{"compound": "VSnCdF6", "space_group": "No. 163", "method": "r2SCAN+U", "magnetic polarization J [T]": 0.25}
{"compound": "SnGaAg2Sr", "space_group": "No. 107", "method": "r2SCAN", "Sn 5s PDOS per atom integrated over occupied states": 1.5, "barycentre of the filled part of the Sn 5s band referenced to the Fermi energy [eV]": -7.44, "Sn 5p PDOS per atom integrated over occupied states": 3.4, "barycentre of the filled part of the Sn 5p band referenced to the Fermi energy [eV]": -2.33}
{"compound": "BiKGe2Cl8", "space_group": "No. 2", "method": "r2SCAN+rVV10", "mean atoms-in-molecules (AIM) charge on K [e]": 0.87, "mean atoms-in-molecules (AIM) charge on Bi [e]": 1.77, "mean atoms-in-molecules (AIM) charge on Ge [e]": 1.20, "mean atoms-in-molecules (AIM) charge on Cl [e]": -0.63}
{"compound": "Rh5GeB2", "space_group": "No. 71", "method": "r2SCAN", "elastic constant C44 [GPa]": 89.2, "elastic constant C55 [GPa]": 125, "elastic constant C66 [GPa]": 60.1}
{"compound": "Bi2Sr2O2Se3", "space_group": "No. 12", "system": "O-site N, in the growth regime where the defect forms most readily", "method": "r2SCAN with HSE06 band edges", "defect formation energy ΔHD,q (q = +3, EF = EV) [eV]": 3.52, "defect formation energy ΔHD,q (q = +2, EF = EV) [eV]": 3.84, "defect formation energy ΔHD,q (q = +1, EF = EV) [eV]": 4.16, "defect formation energy ΔHD,q (q = 0, EF = EV) [eV]": 3.54, "defect formation energy ΔHD,q (q = -1, EF = EV) [eV]": 3.86}
{"compound": "Be2Si2As3P", "space_group": "No. 5", "method": "r2SCAN", "conduction-band effective mass [m_e]": 0.39}
{"compound": "AgPd8La3", "space_group": "No. 160", "method": "r2SCAN", "resistivity × MFP, worst axis [×10⁻¹⁶ Ω m²]": 49.4}
{"compound": "Mn2SrSi2", "space_group": "No. 139", "method": "r2SCAN", "reflectance at a wavelength of 450 nm [%]": 43, "reflectance at a wavelength of 550 nm [%]": 55, "reflectance at a wavelength of 633 nm [%]": 47, "reflectance at a wavelength of 650 nm [%]": 46}
{"compound": "K2Al2O7H6", "space_group": "No. 41", "method": "HSE06", "computed smallest direct gap [eV]": 6.40, "computed Eg^SOC [eV]": 6.40}
{"compound": "Bi2OS2", "space_group": "C2/m", "system": "sheet, 1 layer", "method": "SevenNet-l3i5+D3(BJ) (machine-learned potential)", "cleavage energy Ecl [J/m2]": 0.53}
{"compound": "CuInSnS4", "space_group": "Imma", "method": "HSE06", "computed smallest direct gap [eV]": 1.49, "experiment": "CuInSnS4 (I-4): band gap = 1.4 eV (nanostructure, UV-vis absorption)"}
{"compound": "Ir2RhSc4", "space_group": "No. 166", "method": "r2SCAN", "remark": "metallic, and in good metals electrons carry most of the heat", "κe (Wiedemann–Franz, 300 K) [W/(m·K)]": 32, "bulk-to-shear modulus ratio": 2.71, "longitudinal elastic wave velocity (vl) [km/s]": 4.81, "transverse sound velocity [km/s]": 2.39, "average sound velocity [km/s]": 2.68, "Debye temperature TD [K]": 302, "κph,min [W/(m·K)]": 0.76}
{"compound": "GaCdSm", "space_group": "No. 189", "method": "HSE06", "intrinsic carrier concentration at 300 K [per cm³]": 3e+20, "intrinsic carrier concentration at 600 K [per cm³]": 3.4e+20, "intrinsic carrier concentration at 900 K [per cm³]": 4.1e+20}
{"compound": "CrAl3S6", "space_group": "No. 146", "method": "r2SCAN", "volume [Å^3/atom]": 17.7}
{"compound": "YCd4O10B3", "space_group": "No. 8", "method": "r2SCAN", "E above hull [meV atom⁻¹]": 5, "atomization energy per atom [eV/atom]": 5.32, "crystal density [g/cm3]": 5.67}
{"compound": "Lu3Se4O12F", "space_group": "No. 173", "system": "absolute temperature 600 K", "method": "r2SCAN", "cubic anharmonic force as a percentage of the harmonic force at classical thermal displacements": 21, "four-phonon share of heat-carrying phonon scattering in per cent": 40, "percentage of κ_lat carried by phonon coherences": 56}
{"compound": "CdErCsSe3", "space_group": "No. 63", "method": "r2SCAN+rVV10", "density of states effective mass for electrons [m_e]": 0.81, "effective density of states in the conduction band at 300 K [per cm³]": 1.8e+19, "energy separation to the next conduction band [eV]": 0.13, "hole effective mass mp* [m_e]": 0.75, "effective hole mass for density of states calculations [m_e]": 1.1, "valence band effective density of states Nv at 300 K [per cm³]": 3e+19}
{"compound": "Sn3PdSc3", "space_group": "No. 12", "method": "r2SCAN", "resistivity × MFP, worst axis [×10⁻¹⁶ Ω m²]": 35.3}
{"compound": "AgFeY3", "space_group": "No. 11", "method": "r2SCAN", "bulk elastic modulus [GPa]": 56}
{"compound": "Ir3Co3Ti2", "space_group": "No. 47", "method": "r2SCAN", "modulus of rigidity [GPa]": 127, "modulus of elasticity [GPa]": 318, "Poisson's ratio (μ)": 0.26, "crystal density [g/cm3]": 13.4, "bulk modulus (K) [GPa]": 218, "universal elastic anisotropy index": 0.74}
{"compound": "Ni9CrSi2", "space_group": "No. 123", "method": "r2SCAN", "abs. cross section per particle volume (small sphere in water, 400–700 nm) [μm²/μm³]": 13, "abs. cross section per particle volume (small sphere in water, 700–1350 nm) [μm²/μm³]": 2.8}
{"compound": "ZrNi2Te3", "space_group": "No. 12", "method": "r2SCAN", "DOS(EF) (with SOC) [per eV per atom]": 0.52}
{"compound": "a-Ta2O5-BaO-Al2O3 (43.3 mol% Ta2O5 and 6 mol% Al2O3, balance BaO)", "method": "r2SCAN with HSE06's shift", "remark": "a learned potential made the glass", "computed Tauc-plot optical bandgap [eV]": 5.12, "refractive index at 633 nm": 1.920}
{"compound": "Cu3SiO4", "space_group": "No. 5", "method": "HSE06", "maximum atomic magnetic moment μ_max [μB]": 0.70, "magnetic polarization J [T]": 0.00, "E(lowest non-FM order) − E(FM) [meV per magnetic atom]": -2}
{"compound": "Cs2Li4BiAs", "space_group": "Pmm2", "method": "r2SCAN+rVV10", "conduction-band effective mass [m_e]": 0.24}
{"compound": "BiMg3Y4", "space_group": "No. 166", "method": "r2SCAN", "Im ε_inter at ħω = 3 eV": 12, "Im ε_inter at ħω = 5 eV": 5.4}
{"compound": "ThCa26C27Se9(02-21) slab", "space_group": "No. 156", "method": "r2SCAN", "surface formation energy [J/m2]": 0.82}
{"compound": "Pd3RhCa2Ge4", "space_group": "No. 115", "method": "r2SCAN", "modulus of rigidity [GPa]": 36.9, "modulus of elasticity [GPa]": 99.4, "Poisson's ratio (μ)": 0.35, "crystal density [g/cm3]": 7.16, "bulk modulus (K) [GPa]": 106, "universal elastic anisotropy index": 0.19}
{"compound": "AlLaCaBaSe5", "space_group": "No. 69", "method": "r2SCANh", "E_form [eV/atom]": -2.04}
{"compound": "IrY6O12", "space_group": "No. 148", "method": "r2SCAN", "elastic constant C15 [GPa]": 3.7}
{"compound": "beta-PtO2", "system": "mobile holes (h⁺)", "method": "HSE06 + spin-orbit coupling", "Seebeck coefficient α for a doping density of 1e+18/cm³ at 300 K [uV/K]": 730, "Seebeck coefficient α for a doping density of 1e+19/cm³ at 300 K [uV/K]": 532, "Seebeck coefficient α for a doping density of 1e+20/cm³ at 300 K [uV/K]": 337, "Seebeck coefficient α for a doping density of 1e+21/cm³ at 300 K [uV/K]": 160}
{"compound": "Sc6MoO12", "space_group": "R-3", "method": "r2SCANh", "net magnetic moment μ [μB per atom]": 0.00}